Simulation summary

| formula | symmetry | system | theory | remark | result | experiment |
|---|---|---|---|---|---|---|
| CaB8O11(OH)4 | P21 | - | DFT-r2SCAN | - | volume 10 Å³ per atom | volume 10.31 Å³/atom (120 K, diffraction) |
| La2PtCu3 | Pmm2 | - | DFT-r2SCAN | - | volume 21 Å³ per atom | - |
| C8H12Cl4N4Sn | P21/c | - | r2SCAN+rVV10 | - | computed least direct gap 4.30 eV; computed band gap with spin-orbit coupling 4.18 eV | - |
| HfCo4Zn2Ge | P4/mmm | - | DFT-r2SCAN | - | volume 12 Å³ per atom | - |
| BaSrCaMgSi2O8 | P3m1 | - | DFT-r2SCAN | - | net moment 0.0 μB per atom | - |
| Bi6SeO12 | R-3 | F-on-O substitution, 18f position, fractional coordinates 0.04, 0.16, 0.89, with the compound's decomposition products as reservoirs | r2SCAN with HSE06 band edges | further charges may be stable | formation energy with Fermi level in mid gap -0.19 eV | - |
| iridarsenite (iridium diarsenide) | - | - | DFT-r2SCAN | - | lowest optical phonon at the zone centre (negative if imaginary) 105.1 cm⁻¹; mean lattice thermal conductivity at 300 K 29.42 W/(m K); mean lattice thermal conductivity at 300 K with a single isotope of each element 29.56 W/(m K) | - |
| LaLuO3 (lanthanum lutetium oxide) | Pnma | O vacancy, on the 4c site with fractional coordinates (0.45, 0.25, 0.62) | DFT-HSE06 | further charges may be stable | transition level above valence band (+2/+1) 3.06 eV; transition level below conduction band (+2/+1) 3.31 eV; transition level above valence band (+1/0) 4.09 eV; transition level below conduction band (+1/0) 2.27 eV; transition level above valence band (0/-2) 5.56 eV; transition level below conduction band (0/-2) 0.80 eV | - |
| NaAu3HfTe4 | P-43m | - | r2SCAN+rVV10 | - | volume 30 Å³ per atom | - |
| Mn2WN3 | Cm | (001) slab | DFT-r2SCAN | - | surface energy 1.0 J/m² | - |
| C10H8Br2CdN2 | C2/c | - | r2SCAN+rVV10 | - | field gradient Vzz (N) -7.51 ×10²¹ V/m²; field gradient's asymmetry (N) 0.15; quadrupole coupling size (N) 3.71 MHz; highest NQR line (N) 2.92 MHz; field gradient Vzz (Cd) 8.70 ×10²¹ V/m²; field gradient's asymmetry (Cd) 0.54 | - |
| Mn(SO4)F | C2/c | - | r2SCAN+U | - | volume 16 Å³ per atom | - |
| TaAs2 (tantalum diarsenide) | C2/m | - | DFT-r2SCAN | - | colour CIELAB (L*) 75; colour CIELAB (a*) -1; colour CIELAB (b*) 0.00; colour CIELAB (C*) 1 | - |
| monoclinic lanthanum nickel manganese oxide | - | - | r2SCAN+U | - | mean on site force constant (La) 174 N/m; mean on site force constant (Ni) 227 N/m; mean on site force constant (Mn) 458 N/m; mean on site force constant (O) 173 N/m | - |
| D011 nickel trialuminide | - | evaluated at temperature T = 300 K | DFT-r2SCAN | - | frequency below which heat is carried (50%) 79 cm-1; frequency below which heat is carried (90%) 202 cm-1 | - |
| Cr2OCl2 | Fddd | - | r2SCAN+U | - | computed least direct gap 2.52 eV | - |